## LaMnZn11 in C2/m
DFT-r2SCAN results
11 component of the elastic stiffness tensor in Voigt notation: 143 GPa
12 component of the elastic stiffness tensor in Voigt notation: 53.0 GPa
13 component of the elastic stiffness tensor in Voigt notation: 49.7 GPa
22 component of the elastic stiffness tensor in Voigt notation: 145 GPa
23 component of the elastic stiffness tensor in Voigt notation: 63.9 GPa
33 component of the elastic stiffness tensor in Voigt notation: 151 GPa

## (010) monoclinic SrCaAlAsO₆ surface in No. 8
DFT-r2SCAN results
surface energy σ: 1.49 J m-2

## rhombohedral MgAl₂Se₄ in No. 166
r²SCAN+rVV10 results
remark: without LO-TO splitting
highest Γ-point phonon frequency: 480 cm^-1

## tetragonal Ti₄GaAs in No. 124
DFT-r2SCAN results
formation energy from the elements: -0.60 eV per atom

## NbO-type tungsten mononitride, +1% biaxial strain in the (001) plane
LAK results
cell volume per atom: 12.0 Å³/atom
experiment: unstrained WN (P-6m2): volume = 10.23 Å³/atom (diffraction)

## (100) cubic Sr₂HfSiO₆ surface in No. 225
HSE06, as a correction to r²SCAN results
remark: from the mean of two faces 2.3 eV apart; about 0.9 eV more on a face of like energy
depth of the HSE06 conduction band minimum below the vacuum level: -0.34 eV
surface IP_HSE06: 5.65 eV

## tetragonal Hg₅S₄Se in No. 82
DFT-r2SCAN results
calculated energy band gap: 0.00 eV

## orthorhombic CsNaTiF₆ in No. 57
DFT-r2SCAN results
modulus of the sodium nuclear quadrupole coupling e²Qq/h: 0.498 MHz
highest Na NQR frequency: 0.255 MHz
principal EFG component V_zz at the Ti site: 1.28 ×10²¹ V/m²
asymmetry parameter η of the Ti EFG tensor: 0.99
modulus of the titanium nuclear quadrupole coupling e²Qq/h: 7.65 MHz
highest Ti NQR frequency: 1.47 MHz

## tetragonal TiPt₂Al in No. 123
HSE12 results
lowest q = 0 optical phonon frequency ν_opt (minus sign if imaginary): 81.16 cm^-1

## rhombohedral La₈As₃NTe₄ in No. 166
r²SCAN+rVV10 results
unscreened plasma energy of the conduction electrons: 2.64 eV
unscreened plasma energy (minimum over polarisation directions): 2.07 eV
lowest plasmon excitation energy: 10.56 eV
solar absorptance α_s (opaque): 67 %
visible light transmittance of a 10 nm film: 59 %
width of the photon-energy range with hyperbolic dispersion: 0.00 eV

## hexagonal Y₃FeIn₃Ge₂ in No. 189
DFT-r2SCAN results
formation energy from the elements: -0.60 eV per atom

## tetragonal MnCo₂Pd in No. 99, at 9 GPa
r²SCAN+rVV10 results
total magnetic moment per atom: 1.92 μB per atom

## Cu2CoF6 in C2/m
r²SCAN+U results
ratio of bulk modulus to shear modulus: 2.92
speed of sound (longitudinal): 4.63 km/s
transverse elastic wave velocity v_t: 2.25 km/s
average sound speed v_avg: 2.52 km/s
T_D: 327 K
minimum lattice thermal conductivity κ_min: 0.96 W/m-K

## monoclinic CrMoO₄Cl in No. 12
DFT-HSE06 results
calculated energy band gap: 3.87 eV

## monoclinic HSbS₂ in No. 12, +2.4% biaxial strain in the (010) plane
rVV10 results
calculated energy band gap: 1.21 eV

## FeRh in Pmma
SevenNet-0 (machine-learned potential) results
remark: not the ground state
cell volume per atom: 13.4 Å³/atom
experiment: FeRh (Pm-3m): volume = 13.41 Å³/atom (diffraction)

## Y8Cu7MgO20 in P1
DFT-r2SCAN results
effective DOS N_v (T = 300 K): 4.8e+20 cm^-3
energy offset ΔE to the next same-spin valence band: 0.01 eV
energy spacing ΔE between the α- and β-spin valence-band tops: 0.01 eV

## Mg2ScTaO6 in R3, +1.5% biaxial strain in the (0001) plane, other dimensions held
DFT-r2SCAN results
lowest q = 0 optical phonon frequency ν_opt (minus sign if imaginary): 188.9 cm^-1
average electronic part of the relative permittivity: 4.009
mean long-wavelength refractive index: 2.002
extraordinary minus ordinary refractive index: -0.040

## monoclinic TiNbSe₄ in No. 10
r²SCAN+rVV10 results
modulus of rigidity (G): 20.2 GPa
E-modulus: 51.7 GPa
Poisson's ratio (μ): 0.28
density: 5.58 g/cm³
bulk modulus B: 33.0 GPa
universal elastic anisotropy index: 7.5

## Mg3Ga12Al in P4/mmm
DFT-r2SCAN results
ρλ along the worst axis: 10.3 ×10⁻¹⁶ Ω m²

## Ca3In6Bi2Sb in C2/m
r²SCAN+SOC results
formation energy from the elements: -0.46 eV per atom

## monoclinic Y₃NS₃ in No. 14
DFT-r2SCAN results
CBM effective mass: 1.30 m0

## Fe-langasite Sr₃Fe₃TaSi₂O₁₄, at 300 K
r²SCAN+U results
median mean free path of heat carriers: 2.9 nm
median group velocity of heat-carrying phonons: 2.0 km/s
median heat-carrier lifetime: 1.7 ps

## Co2NiIr2Al5 in P1, Cm order
r²SCAN+rVV10 results
total magnetic moment per atom: 0.18 μB per atom